Simulation summary

Crystal, Space group, System, lab value, Theory, Remark, Result
Rb3AgO2, Ibam, -, -, HSE06, -, calculated minimum direct band gap 2.93 eV
U₃ZrSb₅, P6₃/mcm, -, -, r2SCAN+rVV10, -, mass density 10.03 g cm⁻³; energy relative to the most stable decomposition products -55 meV per atom; crystal binding energy relative to isolated atoms 4.95 eV/atom; Fermi-level density of states 0.57 per eV per atom
GdMgAu₂, Fm3̄m, -, -, r2SCAN+rVV10, the magnetic order is undecided, largest site-resolved magnetic moment 7.09 μB; μ0M 0.00 T; absolute value of the spin polarization at EF 0.0 %; magnetic energy difference ΔE = E_other − EFM (lowest-energy other order) -2 meV per magnetic atom
TiO₂, C2, "Al_Ti (site 4 of 4), 12.5% Al-doped", -, PBE, -, net spin magnetization integrated over the cell 1 μB; maximum atom-resolved spin moment 0.381 μB
B1 YSe, -, (001) in-plane biaxial strain of +2%, unstrained YSe (Fm-3m): volume 23.76 Å³/atom (diffraction), PBE, -, cell volume per atom 25 Å3/atom
Cs₂SnBr₄Cl₂, I4/mmm, -, -, PBEsol, -, average electronic part of the relative permittivity 3.383; long-wavelength index of refraction (isotropic average) 1.839
Zr₆CoAlSb, P6̄2m, -, -, PBEsol, -, unit cell dimension a 7.832 Å; unit-cell parameter c 6.795 Å; mass density 6.946 g cm⁻³; average nearest-neighbor distance 2.754 Å; mean Al–neighbor distance (9 nearest neighbors) 2.930 Å
BiGaO₃, Cm, -, -, r2SCAN+rVV10, -, mass density 8.46 g cm⁻³; energy relative to the most stable decomposition products 16 meV per atom; crystal binding energy relative to isolated atoms 4.53 eV/atom
PbSiF₆, R3̄m, -, -, HSE06, -, calculated minimum direct band gap 7.93 eV
SmMo6Se8, R-3, -, -, r²SCAN, -, mass density 7.22 g cm⁻³; energy relative to the most stable decomposition products 0 meV per atom; Fermi-level density of states 0.53 per eV per atom
B2 IrAl, -, (001) in-plane biaxial strain of -1%, -, PBEsol, doubtful, ⟨vF⟩ 3.647 10⁵ m/s
RbLaRu₂O₆, P4/mmm, -, -, r²SCAN, -, density of states within about 0.4 eV of the Fermi energy 0.361 states/eV per atom; spin polarisation near the Fermi level -39.13 %
LuPdBC, P4/nmm, -, -, "a learned potential, quasi-harmonic to first order, on a structure that the potential relaxed and DFT didn't", -, coefficient of linear thermal expansion parallel to c at 300 K (machine learning force field) 4.6 ×10⁻⁶ K⁻¹
SrLaGa, Cmcm, -, -, PBE, -, energy relative to the most stable decomposition products 39 meV per atom
YFe₄Co₄Ni₄, I4/mmm, "double counting: fixed, kelvin: 600", -, PBEsol+DMFT at 600 K with a fixed double counting, -, "minimum of the magnetic-ion character at the VBM and at the CBM (DMFT, 0 if gapless or if the gap is set by a wide band) 0.0 %"
Zr₆RhGe₂, P6̄2m, -, -, "a learned potential, Reuss's bound at 300 K, on a structure that the potential relaxed and DFT didn't", -, Reuss bulk modulus at 300 K from a machine-learning interatomic potential 125 GPa
CsCaI₃, I4/mcm, -, -, "r2SCAN+rVV10, averaged at 300 K", -, direction-averaged hole mass 1.79 m_e
Na₃TaS₄, P4̄2₁c, -, -, r2SCANh, -, cell volume per atom 23 Å3/atom
CuAl₃, I4/mmm, -, -, PBE, -, cell volume per atom 15 Å3/atom
NbWS₂Se₂, Cm, "2D form, number of layers: 1", -, PBE+D3(BJ), -, cleavage energy Ecl 0.6 J m-2
YNi₂Be₃, P6/mmm, -, -, PBEsol, -, line resistivity at 8 nm linewidth and 300 K (square cross-section) 17.0 μΩ cm
HfTaRe₂, Fm3̄m, -, -, r²SCAN, -, "line resistivity at 8 nm linewidth and 300 K (square cross-section, r2SCAN) 17.2 μΩ cm"
SmScGe, I4/mmm, -, -, PBE, -, E_form -0.7 eV/atom
WMoGe₂Si₂, P4mm, -, -, MACE-MPA-0 (machine-learned potential), -, GH 149.4 GPa; Hill Young's modulus EH 359.9 GPa; elastic tensor component C11 391.2 GPa; elastic tensor component C12 136.3 GPa; elastic tensor component C13 94.75 GPa; elastic tensor component C33 396.2 GPa